DFT results

[r2SCAN meta-GGA] Ba₃Si₂ [P4₃2₁2, no. 96]: shortest Si–Si bond length = 2.45 Å, Ba–Si nearest-neighbor distance = 3.36 Å
[r2SCAN meta-GGA] TiCu₃S₄ [P-43m, no. 215]: Cu 3d electron count per atom (filled states) = 9.6, barycentre of the filled part of the Cu 3d band referenced to the Fermi energy = -2.13 eV, Ti 3d electron count per atom (filled states) = 2.6, barycentre of the filled part of the Ti 3d band referenced to the Fermi energy = -2.48 eV, S 3p electron count per atom (filled states) = 4.8, barycentre of the filled part of the S 3p band referenced to the Fermi energy = -3.53 eV
[r2SCAN meta-GGA] AuRbC₂ [P4/mmm, no. 123]: CBM effective mass = 0.45 mₑ
[r2SCAN+D3] barium copper sulfur fluoride [P4/nmm, no. 129]: enthalpy of formation = -2.30 eV atom⁻¹
[r2SCAN+rVV10 and r2SCAN] InAgGeSe₄ [I-4, no. 82]: strongest IR peak position = 279 cm^-1, absolute infrared intensity of the most intense band = 312 km/mol, total integrated IR intensity = 1064 km/mol, frequency of the highest polar LO mode = 291 cm^-1
[PET-MAD-S 1.6 (machine-learned potential)] ordered HgS₀.₅Se₀.₅ [P3m1, no. 156]: mean atomic volume = 28.0 Å³ per atom
[r2SCAN meta-GGA] CuPt₃Mn₂ [Pmmm, no. 47]: magnitude of the spin contribution to the manganese magnetic moment in the presence of SOC = 3.99 Bohr magnetons
[r2SCAN+rVV10 with HSE06 band edges] YRbS₂ [R-3m, no. 166], yttrium self-interstitial (remark: further charges may be stable): N_unpaired (q = +3) = 0.00, N_unpaired (q = +2) = 1, N_unpaired (q = 0) = 3
[r2SCAN meta-GGA] amorphous SiO2/largely crystalline HfO2 with an oxide layer of 75% Li and 25% Th (remark: a learned potential made the glass): Vt shift = -0.895 V, added thickness = 1.465 Å, energy relative to the crystalline oxide, normalised per cation = -0.398 eV
[r2SCAN+rVV10] YSbSe₃ [P2₁/m, no. 11], temperature: 600 K: median group velocity of heat-carrying phonons along the direction of lowest thermal conductivity = 1.1 km/s, median phonon lifetime (heat-carrying modes, minimum-κ direction) = 36 ps
[GGA-PBEsol] La2Y2PTeSe2 [Pm], 1 + 1 superlattice: enthalpy of formation = -1.78 eV atom⁻¹
[r2SCAN+U] rhombohedral cobalt hexafluorozirconate(10-14), terminated by a half-occupied layer of F over a half-occupied layer of F and CoZrF₂, from the bulk band edges: CBM depth below vacuum = 4.39 eV
[r2SCAN meta-GGA] Zr8Pt3Ag [P4/mmm]: compression modulus = 134 GPa
[r2SCAN meta-GGA] Pt₂Ni₅ [P4/mmm, no. 123]: mean atomic volume = 12.1 Å³ per atom
[r2SCAN meta-GGA] MnSbSe [P2₁/c, no. 14]: Mn local moment = 4.03 Bohr magnetons, Sb local moment = -0.13 Bohr magnetons
[r2SCAN+D3(BJ)-ATM] YAlO3 [Imma]: lowest ω_opt(Γ) (< 0 if imaginary) = 102.6 cm^-1, mean electronic dielectric constant ε∞ = 3.936, orientationally averaged refractive index in the long-wavelength limit = 1.984 [experiment: YAlO3 (Pnma): refractive index = 1.938 (at 589 nm); YAlO3 (orthorhombic distorted perovskite (Pbnm), Pnma): electronic permittivity = 3.7 (single crystal, along c, 300 K, spectroscopic ellipsometry)]
[r2SCAN meta-GGA] Ga₄Eu₃Ge₆ [C2/m, no. 12]: Ga 4p electron count per atom (filled states) = 2.0, barycentre of the filled part of the Ga 4p band referenced to the Fermi energy = -3.96 eV, Ge 4s electron count per atom (filled states) = 1.2, barycentre of the filled part of the Ge 4s band referenced to the Fermi energy = -8.99 eV, Ge 4p electron count per atom (filled states) = 2.8, barycentre of the filled part of the Ge 4p band referenced to the Fermi energy = -3.24 eV
[r2SCAN meta-GGA] Cs₂TiO₈P₂ [P2₁2₁2₁, no. 19]: effective mass of electrons along the crystallographic b axis = 7.6 mₑ, me* along a = 9.5 mₑ
[r2SCAN+SOC] SnGe2C [R3m], +2% biaxial strain in the (0001) plane: electronic DOS in a window of about ±0.2 eV centered on the Fermi energy = 0.048 states/eV per atom
[r2SCAN+rVV10] AuIr₃La₈Te₄ [R-3m, no. 166]: bare plasma frequency ωpl = 2.63 eV, square root of the mean-square Fermi velocity = 3.19 ×10⁵ m/s, ρλ = 26.2 ×10⁻¹⁶ Ω m², min. plasma freq. = 2.59 eV, max. plasma freq. = 2.65 eV, best-axis ρλ = 24.7 ×10⁻¹⁶ Ω m²
[r2SCAN+rVV10] In2GeTe [I-42d], at 300 K: lattice thermal conductivity κL in the a direction = 5.6 W/(m K), LTC along the b-axis = 5.6 W/(m K), κL along c = 4.9 W/(m K)
[r2SCAN and r2SCAN+rVV10] InSiS₃ [P-31m, no. 162]: low-frequency dielectric constant = 11.4
[r2SCAN + SOC] AlLiK₂H₆ [R-3m, no. 166], electron carriers: S (300 K, doping 1e+18 cm⁻³) = -392 uV/K, S (300 K, doping 1e+19 cm⁻³) = -203 uV/K, S (300 K, doping 1e+20 cm⁻³) = -64 uV/K
[HSE06 hybrid DFT] InBiS₂ [P2₁/m, no. 11]: enthalpy of formation = -0.48 eV atom⁻¹